Computed values

Formula; Symmetry; Method; Remark; Result; experiment
C12H12N2O3; P-1; DFT-HSE06; -; "calculated minimum direct band gap 2.66 eV; calculated band gap including spin-orbit coupling 2.60 eV"; -
K3La2PrS6; C2/m; DFT-HSE06; 4f levels left out; calculated minimum direct band gap 3.48 eV; -
C20H24N4O8; P-1; DFT-HSE06; -; "calculated minimum direct band gap 2.83 eV; calculated band gap including spin-orbit coupling 2.66 eV"; -
EuGe2O5; C2/c; DFT-HSE06; -; calculated minimum direct band gap 0.35 eV; -
K2AgGaF6; Fm-3m; DFT-HSE06; -; "calculated minimum direct band gap 4.27 eV; calculated band gap including spin-orbit coupling 4.22 eV"; -
Co2OF3; Imma; DFT-HSE06; -; calculated minimum direct band gap 2.49 eV; -
KPtPaSe3; Cmcm; DFT-HSE06; -; "calculated minimum direct band gap 1.29 eV; calculated band gap including spin-orbit coupling 1.14 eV; calculated direct band gap with SOC 1.18 eV"; -
CuF2·2H2O; C2/m; DFT-HSE06; -; calculated minimum direct band gap 5.28 eV; -
InAlTe2; I-42d; DFT-HSE06; -; "calculated minimum direct band gap 1.94 eV; calculated band gap including spin-orbit coupling 1.54 eV; calculated direct band gap with SOC 1.83 eV"; -
Mg2Ta2O7; P-1; DFT-HSE06; -; "calculated minimum direct band gap 5.70 eV; calculated band gap including spin-orbit coupling 5.57 eV; calculated direct band gap with SOC 5.69 eV"; -
Ag2ZnSiS4; Pc; DFT-r2SCAN; -; calculated minimum direct band gap 2.36 eV; optical gap 3.28 eV (at an unstated temperature, by diffuse reflectance spectroscopy)
Y4MnOSe6; P63mc; DFT-HSE06; -; calculated minimum direct band gap 2.84 eV; -
CoGaV3Se8; R3m; DFT-HSE06; -; calculated minimum direct band gap 1.36 eV; -
AlPO4-31; R-3; DFT-HSE06; -; "calculated minimum direct band gap 7.61 eV; calculated band gap including spin-orbit coupling 7.57 eV"; AlPO4 (phase not stated): optical gap 8.1 eV
praseodymium(III) phosphate; P21/c; DFT-HSE06; 4f levels left out; "calculated minimum direct band gap 7.57 eV; calculated band gap including spin-orbit coupling 7.48 eV"; -
Na2InNpCl6; R3; DFT-HSE06; -; calculated minimum direct band gap 3.76 eV; -
senarmontite (antimony sesquioxide); -; SCAN; -; calculated minimum direct band gap 3.79 eV; Sb2O3 (Pccn): band gap 3.32 eV (powder, UV-Vis diffuse reflectance)
potassium dithionate; P321; DFT-HSE06; -; "calculated minimum direct band gap 7.01 eV; calculated band gap including spin-orbit coupling 7.01 eV"; -
Ba4SiP4; P42/nmc; DFT-HSE06; -; "calculated minimum direct band gap 1.14 eV; calculated band gap including spin-orbit coupling 0.96 eV"; -
calcium titanium trioxide; R-3c; B3LYP; -; "calculated minimum direct band gap 4.13 eV; density 3.97 g/cm^3; energy relative to competing phases 22 meV per atom"; "CaTiO3 (orthorhombic perovskite, Pnma): smallest direct gap 3.5 eV (Gamma-Gamma, approximate); CaTiO3 (orthorhombic, Pnma): density 4.1 g/cm³"
Mg2TaNi3Sb3; Cc; DFT-r2SCAN; -; "calculated minimum direct band gap 0.56 eV; calculated band gap including spin-orbit coupling 0.48 eV"; -
C12H24Br2CaN6O7; C2; DFT-HSE06; -; "calculated minimum direct band gap 5.86 eV; calculated band gap including spin-orbit coupling 5.65 eV"; -
CsLiZnS2; I-4m2; r²SCAN+rVV10; -; calculated minimum direct band gap 3.22 eV; -
Be2NpI8; C2/m; r²SCAN+rVV10; -; "calculated minimum direct band gap 0.71 eV; calculated band gap including spin-orbit coupling 0.70 eV"; -